Computed values

We ran r2SCAN on the (110) surface plane of tetragonal Au$_4$NiZn$_3$ (#123) (d$_{slab}$ = 4.4 Å) and found that its calculated band gap is 0.00 eV.

When monoclinic Ba$_2$O$_5$Te (#5) is calculated with HSE06, the calculated band gap is 4.11 eV.

We ran LDA on the (100) surface plane of triclinic zinc metatitanate (#2) (d$_{slab}$ = 9.9 Å) and found that its calculated band gap is 3.11 eV. Experiment gives bulk ZnTiO3 (R-3) a band gap of 3.1 eV.

We ran r2SCAN+rVV10 on BiI3-type americium triiodide and found that its calculated band gap is 0.00 eV.

We ran HSE06 on orthorhombic ordered GeSe$_{0.5}$S$_{0.5}$ (#26) and found that its calculated band gap is 1.55 eV. As measured, GeSe0.5S0.5 (alloy, Pnma) has a band gap of 1.28 eV (optical absorption).

We ran HSE06 on monoclinic Br$_2$ClHRb$_4$ (#10) and found that its calculated band gap is 4.48 eV.

We ran HSE06 on monoclinic C$_5$H$_{11}$CuNO$_7$S (#4) and found that its calculated band gap is 3.40 eV.

When orthorhombic Au$_3$W (#59) is calculated with HSE03, the calculated band gap is 0.00 eV.

When monoclinic HgN$_6$ (#14) is calculated with HSE06+D3(BJ), the calculated band gap is 3.63 eV.

When the (110) surface of Hf4CoAg (P4/mmm) (8.9 Å film) is calculated with r2SCAN, the calculated band gap is 0.00 eV.

We ran r2SCAN+U on triclinic Ca$_7$Fe$_8$LiO$_{48}$Te$_8$ (#1) and found that its calculated band gap is 0.42 eV.

When TiTaNbAl5 (P4/mmm) is calculated with r2SCAN-L, the calculated band gap is 0.00 eV.

When trigonal Al$_3$NiRu$_2$ (#164) (biaxial ε$_∥$ = +4.5%, (0001) plane) is calculated with rSCAN, the calculated band gap is 0.00 eV.

When orthorhombic IrRhSi$_4$Y$_2$ (#38) is calculated with r2SCAN, the calculated band gap is 0.00 eV.

When monoclinic AuHf$_4$Pd$_3$ (#6) is calculated with HSE06, the calculated band gap is 0.00 eV.

When trigonal Ag$_2$As$_2$BaCa (#164) is calculated with LDA, the calculated band gap is 0.00 eV.

When tetragonal ordered NaI$_{0.8}$Br$_{0.2}$ (#139) is calculated with HSE06, the calculated band gap is 4.77 eV.

We ran N12-SX on trigonal CsFeH$_6$RbZn (#156) and found that its calculated band gap is 3.91 eV.

When rhombohedral F$_6$GaV (#148) is calculated with HSE06, the calculated band gap is 3.74 eV.

When monoclinic CaMnO$_{12}$P$_3$Ti (#9) is calculated with r2SCAN+U, the calculated band gap is 0.97 eV.

We ran HSE06 on monoclinic AuBr$_8$Fe$_2$ (#12) and found that its calculated band gap is 1.10 eV.

We ran HSE06 on triclinic Bi$_3$In$_4$Mg (#2) and found that its calculated band gap is 0.00 eV.

We ran r2SCAN on orthorhombic BaLaSi$_2$ (#63) and found that its calculated band gap is 0.00 eV.

We ran evGW0@r2SCAN on monoclinic Cd$_2$Se$_3$TeZn$_2$ (#5) and found that its calculated band gap is 1.82 eV.